DFT results

We ran MACE-MPA-0 (machine-learned potential) on Mg2Cu3Sb (R-3m, #166) and found that its B0 is 79 GPa. We ran SevenNet-0 (machine-learned potential) on HfCuRhIn (F-43m) and found that its B0 is 159 GPa. When FeRh2Pt (P4/mmm, #123) is calculated with r²SCAN, the B0 is 248 GPa. When Mg5Ag4Al (P4/mmm, #123) is calculated with r²SCAN, the B0 is 67 GPa. We ran GGA-PBEsol on Cu2CdGeSeTe3 (Cm, #8) and found that its B0 is 56 GPa. Measurements on La2Zr2O7 (Fd-3m) find a bulk modulus of 168 GPa (powder, synchrotron XRD in a diamond anvil cell). When La2Zr2O7 (Fd-3m, #227) is calculated with vdW-DF2, the B0 is 147 GPa. We ran GGA-PBEsol on Ti5Rh3 (Im-3m, #229) and found that its B0 is 186 GPa. We ran GGA-PBEsol on BeHg6Se5Te2 (R3m, #160) and found that its B0 is 50 GPa. We ran r²SCAN on Nb3VMo8 (Immm, #71) and found that its B0 is 241 GPa. We ran r²SCAN on Bi24V2O41 (P222) and found that its B0 is 56 GPa. We ran GGA-PBEsol on Rb3Hg4Bi2 (C2/m, #12) and found that its B0 is 18 GPa. When MgLaPt2P2 (P-3m1, #164) is calculated with N12, the B0 is 105 GPa.